DFT results

r2SCAN+U run on La2AlVO6 in P21/c finished: total magnetic moment per atom = 0.00 μB/atom
DFT (r2SCAN) run on NiIn3 in Cmcm finished: g(E_F) = 0.31 per eV per atom
DFT (r2SCAN) run on intermetallic Co2Ni9Pd in P4/mmm finished: magnetic moment on the cobalt atom = 2.08 Bohr magnetons, magnetic moment on the palladium atom = 0.24 Bohr magnetons
DFT (r2SCAN) run on LaGe/Si (100) finished: interfacial energy σ = 0.28 J m-2
r2SCAN+U+rVV10 run on thallium titanium bromide (Tl3TiBr6) in P21/c finished: EFG V_zz (Ti) = 8.19 ×10²¹ V/m², EFG asymmetry (Ti) = 0.20, magnitude of C_Q(Ti) = 48.9 MHz, highest-frequency Ti NQR line = 10.4 MHz
hybrid DFT (HSE06) run on amorphous TeO2, interstitial Cl, mean over sites (remark: this method failed its lab check; a learned potential made the glass; the carrier often lies away from the defect) finished: donor level (+/0) above E_v = 2.00 eV, donor level (+/0) below E_c = 1.92 eV, transition level (+/−) above E_v = 1.29 eV, transition level (+/−) below E_c = 2.63 eV
hybrid DFT (HSE06) run on manganese tantalum oxide (Mn4Ta2O9) in Cc finished: calculated lowest direct bandgap = 4.07 eV, calculated band gap including spin-orbit coupling = 3.92 eV; vs experiment: Mn4Ta2O9 (P-3c1): band gap 3.5 eV (powder, UV-vis diffuse reflectance)
r2SCAN+rVV10 run on C10H7N3 in P-1 finished: electron effective mass m_e* at 13° from the (001) normal = 3.3 m₀, m_e* at 4° from the (010) plane normal = 12 m₀, electron effective mass along a direction 5° from [100] = 47 m₀
r2SCAN+rVV10 run on K5CuO2Se in P4/mmm finished: splitting of the top two valence bands = 0.00 eV
hybrid DFT (HSE06) run on intermetallic CoFe in P-3m1 finished: heat of formation = -0.36 eV atom⁻¹
RPA run on orthorhombic BeSiN2 in Pna21, on the r2SCAN structure finished: bulk elastic modulus = 237 GPa
DFT (r2SCAN) run on intermetallic Mg14NiBi in P-6m2 finished: average Ni Bader charge = -3.56 e, average Bi Bader charge = -2.53 e
r2SCAN+rVV10 run on InSb (110) deposited on CdZnTe2 (100) [zincblende (110)] (remark: not checked against measurements) finished: valence-band edge of InSb above that of CdZnTe2 = 0.63 eV, conduction-band edge of InSb above that of CdZnTe2 = -0.60 eV
r2SCAN+rVV10 run on intermetallic BaPdBi in P63/mmc finished: daylight transmission at 10 nm thickness = 48 %, width of the hyperbolic region = 0.36 eV, average interband dielectric loss factor ε″ over the 800–2500 nm band = 11
DFT (r2SCAN) run on Ti2Pd8Zn in C2/m finished: real relative permittivity (n² − k²) at 633 nm = 0.62, imaginary part of the dielectric function at 633 nm = 28
hybrid DFT (HSE06) run on TiNb3C2P2 in P3m1 (remark: without LO-TO splitting) finished: highest Γ-point phonon frequency = 643 1/cm